First-principles data

compound, symmetry, system, method, remark, result, observed
HfNI, Pmmn, -, r²SCAN+D4, -, V/N 24.1 A^3/atom, -
neutral VV center in 3C-SiC with two back Sn atoms, -, -, r²SCAN hyperfine tensor, -, electron–nuclear dipolar coupling b for the ¹³C nucleus at C1 21.4 MHz, -
Zr₂ReOs, Fm-3m, -, r²SCAN, -, density ρ 13.15 g cm⁻³; cohesive energy 7.20 eV atom⁻¹; density of states at the Fermi level 0.75 per eV per atom, -
PbP₂O₆, P-31m, -, HSEsol, -, magnetic moment per atom 0.00 Bohr magnetons per atom, -
bismuth tetroxide, C2/c, -, r²SCAN+D4, -, ΔH_f -1.13 eV atom⁻¹, -
Mn₃Fe₂O₈, C2/m, -, r²SCAN+U, -, density ρ 4.47 g cm⁻³; energy relative to the most stable decomposition products 39 meV/atom, -
Na₂LiNbSe₄, C2, -, r²SCAN+rVV10, -, ΔH_f -1.15 eV atom⁻¹, -
EuCuOSe, P4/nmm, -, r²SCAN, -, density ρ 7.34 g cm⁻³; energy relative to the most stable decomposition products -54 meV/atom; cohesive energy 4.71 eV atom⁻¹; density of states at the Fermi level 0.89 per eV per atom, -
Li3WO3N, Pmn21, -, r²SCAN, -, density ρ 4.97 g cm⁻³; energy relative to the most stable decomposition products 2 meV/atom; cohesive energy 5.24 eV atom⁻¹, -
Be₂(BH₄)F₃, P2₁, -, r²SCAN+rVV10, -, ΔH_f -1.63 eV atom⁻¹, -
Na₂Ni₃S₄, Fmmm, "gap: HSE06, wavelength: 589, thickness: 500", "r²SCAN with independent particles and HSE06's gap, where absorption reaches 1 per μm", "by direct transitions alone, 0.50 eV above the indirect gap", threshold energy hν for an absorption coefficient of 1 per micron 2.20 eV, -
ordered WS₁.₂₅Se₀.₇₅, Pm, under biaxial strain of -0.5% in the (001) plane, PBE+D3(BJ), -, m_h* (harmonic average over directions) 0.731 m_0; strain energy per atom 0.857 meV/atom; average in-plane stress (tensile positive) -1.404 GPa, -
ZrTa₃C₄, P4/mmm, -, PBEsol, -, ω_ln 24.0 meV; λ_L (clean limit) 38 nm; superconducting coherence length in the clean limit 88 nm; relative spread of the superconducting gap Δ_k across the Fermi surface 35 %; electron–phonon coupling constant times mean square phonon energy 1244 meV², -
rock-salt LaSb, Fm-3m, -2% biaxial strain in the (001) plane, PBEsol, doubtful, "ρ_ab (phonon-limited, 300 K) 31.79 micro-ohm cm; 300 K lattice-scattering resistivity along c 37.36 micro-ohm cm; e-ph coupling constant 0.086; conduction-electron mean free path at 300 K 27.93 nm", -
TlWCl₆, Cm, -, r²SCAN, -, magnetic moment per atom 0.00 Bohr magnetons per atom, -
UNiSbN, P4/nmm, -, r²SCAN+rVV10, -, V/N 16.9 A^3/atom, -
NiSi2, Fm-3m, -, r²SCAN, without LO-TO splitting, highest optical phonon frequency at Γ 334 cm^-1, -
hexagonal close-packed titanium, -, -, GFN1-xTB (tight binding), -, lowest q = 0 optical phonon frequency ν_opt (minus sign if imaginary) 152.0 cm^-1, -
Sr2NI, R-3m, -, PBEsol, -, density ρ 5.016 g cm⁻³; mean nearest-neighbour distance 2.833 Å; lattice parameter a 3.964 Å; lattice constant c 23.07 Å; avg. NN distance at the I site (6 neighbors) 3.413 Å, a = 4.01 Å (powder diffraction)
ScAlN2, P3m1, +1.6% biaxial strain in the (0001) plane, SevenNet-l3i5 (machine-learned potential), -, lowest q = 0 optical phonon frequency ν_opt (minus sign if imaginary) 202.8 cm^-1, -
tarbuttite (HZn₂PO₅), -, -, HSE06, -, calculated energy gap 5.37 eV, -
Si₂As₂O₇, P321, -, r²SCAN+rVV10, -, magnetic moment per atom 0.00 Bohr magnetons per atom, -
Y3Co6Sn5, Immm, -, PBE, -, magnetic moment per atom 0.00 Bohr magnetons per atom, -
Cs₂Tl₇F₉, R3, -, r²SCAN, -, magnetic moment per atom 0.00 Bohr magnetons per atom, -
InGaSe3, R3m, "sheet, 1 layer", PBE+D4, -, cleavage energy E_cl 0.38 J/m², -
TlCuSe, P4/nmm, -, r²SCAN, -, density ρ 8.27 g cm⁻³; energy relative to the most stable decomposition products 28 meV/atom; cohesive energy 3.13 eV atom⁻¹, -
ScGaN2, P3m1, -, PBE, -, calculated lowest direct bandgap 2.144 eV, -
CaN, C2/m, -, r²SCAN, -, calculated smallest direct gap 0.64 eV, -
KAu₃(CN)₄, R-3m, -, PBEsol, -, density ρ 5.05 g cm⁻³, -
B2 ScCu, Pm-3m, -, LDA, -, V/N 16.0 A^3/atom, volume = 17.26 Å³/atom (diffraction)
Gd₂NH₂, P-3m1, -, r²SCAN, -, density ρ 8.24 g cm⁻³; energy relative to the most stable decomposition products -2 meV/atom; cohesive energy 4.66 eV atom⁻¹; density of states at the Fermi level 0.18 per eV per atom, -
B2 RuGa, Pm-3m, -, r²SCAN, -, average DOS within approximately ±0.2 eV of the Fermi level 0.839 states/eV per atom; mean carrier speed at the Fermi energy 5.081 10⁵ m/s, -